Computed values

compound & space group & measured & theory & cell volume per atom [Å^3/atom] \\
\hline
cubic Fe$_{4}$P$_{12}$Pr & Im$\bar{3}$ & volume 14.03 Å³/atom (diffraction) & GGA-PBE & 14.1 \\
YbMgNi4 & F-43m & - & r²SCAN & 13.7 \\
rhombohedral CaIn$_{4}$O$_{8}$Y & R3m & - & r²SCAN & 14.6 \\
triclinic O$_{7}$Ti$_{4}$ & P1 & O7Ti4 (P-1): volume 10.60 Å³/atom (diffraction) & r2SCAN+U & 10.8 \\